Computed values

1. Ba2RuP [P4/nmm]: DFT-r2SCAN largest atomic magnetic moment 0.10 μ_B, saturation magnetization 0.04 T, abs((N_↑ − N_↓)/(N_↑ + N_↓)) at EF 13 %, energetic preference for ferromagnetism over the lowest-lying alternative ordering 43 meV per magnetic atom
2. LiSc3O4 [Pm-3m]: DFT-PBEsol ΔHf -3.10 eV atom⁻¹
3. Cs3NiO4 [Pnma]: r2SCAN+U calculated minimum direct energy gap 0.81 eV
4. Li7Zn [P-6m2]: revTPSS near-Fermi-level density of states (DOS, window half-width ≈ 0.4 eV) 0.417 states/eV per atom
5. SrMg2N2 [P-3m1]: DFT-PBEsol electron effective mass 0.20 mₑ
6. ThPaB4C2 [Pmm2]: phonons alone in r2SCAN, at 300 K mean free path of conduction electrons at 300 K with the r2SCAN meta-GGA 8.7 nm
7. (NHCl2)(Cl2) [P-1]: r2SCAN+D4 calculated band gap Eg 2.50 eV
8. tetradymite-type Sb2SeTe2, two-dimensional crystal, 3 layers thick: DFT (LDA) cleavage energy Ecl 0.33 J/m^2
9. RbAuI2Br [C2/m], no spin: r2SCAN+rVV10 crystallographic density Dx 5.54 g/cc, energy of cohesion 2.63 eV atom⁻¹
10. ZrNi2Si2 [I4/mmm]: DFT-r2SCAN crystallographic density Dx 6.48 g/cc, decomposition energy ΔEd (compound minus competing phases) -48 meV atom⁻¹, energy of cohesion 5.71 eV atom⁻¹, DOS at the Fermi level 0.51 per eV per atom
11. ZrCd [P4/mmm]: PBEsol with the coupling to phonons electronic heat capacity coefficient γel 3.03 mJ/(mol K²)
12. YIn2N3 [Cmc2_1]: DFT-HSE06 calculated minimum direct energy gap 2.27 eV
13. KAuS2 [Pbam]: DFT-r2SCAN crystallographic density Dx 4.92 g/cc, decomposition energy ΔEd (compound minus competing phases) 17 meV atom⁻¹, energy of cohesion 3.23 eV atom⁻¹
14. CoNiSi [Pmn2_1], (100) surface plane, 7.4 Å thick film: DFT-PBE near-Fermi-level density of states (DOS, window half-width ≈ 0.2 eV) 1.083 states/eV per atom
15. MoO2Br2 (molybdenum dioxydibromide) [Cc]: DFT-r2SCAN ε∞ 5.13
16. Ni3CuAl2 [P-6m2]: AM05 near-Fermi-level density of states (DOS, window half-width ≈ 0.2 eV) 0.466 states/eV per atom
17. B1 caesium hydride: PET-OMAD-S (machine-learned potential) V/N 30.6 Å^3/atom [expt.: volume = 32.40 Å³/atom (diffraction)]
18. NiIr5Si4 [P3m1]: DFT-r2SCAN crystallographic density Dx 12.96 g/cc, decomposition energy ΔEd (compound minus competing phases) 298 meV atom⁻¹, energy of cohesion 6.26 eV atom⁻¹, DOS at the Fermi level 0.52 per eV per atom
19. Sn4Si3C [P3m1]: DFT-PBEsol near-Fermi-level density of states (DOS, window half-width ≈ 0.2 eV) 0.293 states/eV per atom
20. HfS2 (hafnium disulphide) [P6_3mc]: r2SCAN+D4 interlayer slip barrier per unit area 0.83 meV/Å², energy barrier for interlayer sliding at the more resistant gap if two exist 0.83 meV/Å²
21. rhombohedral potassium niobium oxide: r2SCAN+rVV10 ΔHf -2.83 eV atom⁻¹ [expt.: KNbO3 (orthorhombic perovskite, Amm2): formation enthalpy = -1336 kJ/mol (powder, 298 K, oxide melt solution calorimetry with thermochemical cycle)]
22. ScSn3F9 [R-3]: r2SCAN+rVV10 calculated band gap Eg 4.29 eV
23. IrRhAl2 [P4/mmm]: revPBE near-Fermi-level density of states (DOS, window half-width ≈ 0.2 eV) 0.294 states/eV per atom, mean Fermi speed 4.534 10⁵ m/s
24. Ta2TcSe6 [Cm]: r2SCAN+rVV10 crystallographic density Dx 8.08 g/cc, decomposition energy ΔEd (compound minus competing phases) -46 meV atom⁻¹, energy of cohesion 5.26 eV atom⁻¹, DOS at the Fermi level 0.46 per eV per atom